Simulation summary

compound, space group, case, method, remark, result, measured
delafossite LaCuO2, -, H interstitial defect, HSE06, further charges may be stable, (+/-) charge transition level above the VBM 2.25 eV; (+/-) charge transition level below the CBM 1.62 eV, -
silver sulfide (Ag2S), #63, -, PBEsol, -, V/N 19.4 Å³/atom, Ag2S (P21/c): volume 18.95 Å³/atom (diffraction)
SrMg2Bi2, #164, -, HSE06, -, ε_∞ 10.5; refractive index 3.23; optical anisotropy Δn 0.005; normal-incidence reflectance below the band gap 0.278; electronic polarizability α_e 28.7 Å³ per formula unit, -
LaAg2Sb2, #63, -, r2SCAN+rVV10, -, absorption cross section per unit volume of a small sphere in water from 400 to 700 nm 15 μm²/μm³; absorption cross section per unit volume of a small sphere in water from 700 to 1350 nm 7.1 μm²/μm³, -
orthorhombic beryllium silicon nitride, #33, -, r2SCAN+rVV10, -, shear modulus μ 188 GPa; E 447 GPa, -
Cu4GaTe5, #8, "neutral antisite Ga on the Cu sublattice (site 1 of 4), 30-atom supercell, referenced to the pure elements", PBEsol, -, formation energy E_f -0.70 eV, -
ordered YTe0.25Se0.75, #194, -, r2SCAN+rVV10, -, number of electrons in occupied 4d states per Y atom 2.2; number of electrons in occupied 5s states per Te atom 1.6; Te 5s-band center vs. E_F (occupied states) -12.59 eV; number of electrons in occupied 5p states per Te atom 4.5; Te 5p-band center vs. E_F (occupied states) -4.21 eV; number of electrons in occupied 4p states per Se atom 4.6, -
LiYMo2O8, P-1, -, HSE06, -, E_f -2.43 eV per atom, -
CaF2(111) on TbPO4(100), -, -, r2SCAN+rVV10, -, work of separation 1.13 J/m2; minimum atom–atom distance between film and substrate 2.16 Å; dipole potential step across the interface -0.558 eV, -
SnSi5, P3m1, "neutral Si-on-Sn antisite (site 2 of 2), 36-atom cell", OFR2, -, D(E) averaged from about 0.4 eV below to about 0.4 eV above E_F 0.083 states/eV per atom, -
SrY2S4, #63, -, r2SCAN+SOC, -, σ/τ at zero doping and T = 900 K 0.00018 ×10¹⁸ per Ω m s, -
KNaBeBr4, P21/m, -, r2SCAN+rVV10, -, number of electrons in occupied 3p states per K atom 6.0; K 3p-band center vs. VBM (occupied states) -12.13 eV; number of electrons in occupied 4p states per Br atom 5.5; Br 4p-band center vs. VBM (occupied states) -1.40 eV, -